## PbTiMoO6 [P3]
a Pourbaix diagram (r2SCAN, with tabulated energies of ions and oxides) results
peak dissolved plus gaseous atom fraction on an O- and H-free basis for 5 ≤ pH ≤ 9 and 0.6 ≤ E ≤ 1 V: 11 %
product-to-parent volume ratio for oxygen-bearing solids formed at the maximum decomposition driving force over pH 5 to 9 and 0.6 to 1 V: 0.8
maximum Pourbaix decomposition energy over pH 5 to 9 and 0.6 to 1 V: 0.06 eV per atom